Computed values

Experimentally, CaS (Fm-3m) has a volume of 23.03 Å³/atom (diffraction). Calculations on rock-salt CaS (Fm-3m) with GGA-PBE yield an average volume per atom of 23.3 Å³ per atom.
With r2SCAN meta-GGA, we obtain for the Y-In compound YIn₂ (P6₃/mmc) a magnetic moment per atom of 0.00 μB per atom.
With r2SCAN meta-GGA, we obtain for LiB2C2 (Pnnm) a C p-projected N(E_F) of 0.174 per eV per atom of any kind.
Calculations on HfSiC₂ (P3m1) with GGA-PBEsol yield a Hill shear modulus of 61.22 GPa, an aggregate Young's modulus Y (VRH) of 164.0 GPa, a C11 of 284.6 GPa, a C12 of 102.3 GPa and a C13 of 131.3 GPa.
With rev-vdW-DF2, we obtain for GeBr₅Cl (C2) a magnetic moment per atom of 0.00 μB per atom.
With r²SCAN+D4, we obtain for Si6IBr (Pm) (no spin) a crystal density of 3.21 g/cm3.
With GGA-PBEsol, we obtain for B2 ScRu (+1% (001) biaxial strain) a resistivity–mean free path product in the basal plane of 6.495 10⁻¹⁶ Ω m², a ρλ product along [001] of 6.222 10⁻¹⁶ Ω m², an energy difference ΔE with respect to the unstrained lattice of 2.643 meV/atom and an avg. in-plane stress (+ = tension) of 2.692 GPa.
With r²SCAN with independent particles and G0W0's gap, at 589 nm, we obtain for the zinc scandium selenide ZnSc₂Se₄ (Pnma) (gap: G0W0, wavelength: 589, thickness: 500) a refractive index at 589 nm (for photon energies below the direct gap) of 2.85 and a refractive-index anisotropy Δn at 589 nm (when below the direct energy gap) of 0.008.